Within r2SCAN+rVV10, ammonium tetrafluoroaluminate in P4₂/mbc, tetragonal is found to have a second-order elastic constant C11 of 120 GPa, a second-order elastic constant C12 of 39.6 GPa, a second-order elastic constant C13 of 31.4 GPa, a second-order elastic constant C33 of 106 GPa, a second-order elastic constant C44 of 22.9 GPa and a second-order elastic constant C66 of 78.2 GPa. Within r2SCAN+U, potassium silver nickel fluoride (K₃Ag₂NiF₉) in P-3m1, trigonal is found to have an Ag atomic magnetic moment μ(Ag) of 0.53 μ_B and a Ni atomic magnetic moment μ(Ni) of -1.62 μ_B. Ga₂SeTe₂ in Imm2, orthorhombic was studied in hybrid DFT (HSE06), where its calculated smallest direct gap equals 1.98 eV, its calculated band-gap energy (incl. SOC) equals 1.72 eV and its calculated spin-orbit-corrected direct band-gap energy equals 1.81 eV. As measured, Ga2SeTe2 (defect zincblende with ordered vacancy planes, F-43m) has a band gap of 1.22 eV (optical transmission and reflectance). As measured, Ga2SeTe2 (defect zincblende, vacancies without long-range order, F-43m) has a band gap of 1.27 eV (optical transmission and reflectance). Within DFT (r2SCAN), As₂LaO₂YZn₂ in P4mm, tetragonal (remark: signs depend on the cell's orientation) is found to have an e15 component of the piezoelectric stress tensor of -0.99 C m⁻², an e31 component of the piezoelectric stress tensor of -0.36 C m⁻² and an e33 component of the piezoelectric stress tensor of 0.01 C m⁻². the La-Mg-Au-Al compound La₂MgAu₄Al₃ in P-4m2, tetragonal was studied in DFT (r2SCAN), where its plasma frequency ωp equals 4.02 eV, its rms band velocity at the Fermi level equals 4.61 ×10⁵ m/s, its ρ0 × λ equals 15.2 ×10⁻¹⁶ Ω m², its smallest intraband plasma frequency equals 2.51 eV, its max. plasma freq. equals 4.59 eV and its ρ0λ along the best axis equals 11.8 ×10⁻¹⁶ Ω m². Within DFT (r2SCAN), bcc platinum (remark: elastically unstable) is found to have a second-order elastic constant C11 of 200 GPa, a second-order elastic constant C12 of 292 GPa and a second-order elastic constant C44 of 162 GPa. The (001) face of Bi₂Ge₂S₇ in P1, triclinic was studied in r2SCAN+rVV10, where its specific surface energy equals 0.1 J m⁻². rubidium lithium chloride (RbLiCl₂) in Cmcm, orthorhombic was studied in r2SCAN+rVV10, where its cV(298 K) equals 0.567 J g⁻¹ K⁻¹. Within DFT (r2SCAN), CsCuSnF6 in P312 is found to have a calculated smallest direct gap of 0.51 eV and a calculated band-gap energy (incl. SOC) of 0.48 eV. the Ag-Cu-In compound Ag₂Cu₂In in R-3m, rhombohedral was studied in PET-OMat-S (machine-learned potential), where its lowest q = 0 optical phonon frequency ν_opt (minus sign if imaginary) equals 33.27 cm⁻¹. francium americium selenide (FrAmSe₄) in P4/nbm, tetragonal was studied in r2SCAN+rVV10, where its plasma frequency ωp equals 0.81 eV, its rms band velocity at the Fermi level equals 1.68 ×10⁵ m/s, its ρ0 × λ equals 151 ×10⁻¹⁶ Ω m², its smallest intraband plasma frequency equals 0.06 eV, its max. plasma freq. equals 1.00 eV and its ρ0λ along the best axis equals 102 ×10⁻¹⁶ Ω m². calcium tin fluoride (CaSn₂F₆) in C2/c, monoclinic was studied in DFT (r2SCAN), where its mean Bader effective charge QB of Ca equals 1.71 e, its mean Bader effective charge QB of Sn equals 1.56 e and its mean Bader effective charge QB of F equals -0.80 e.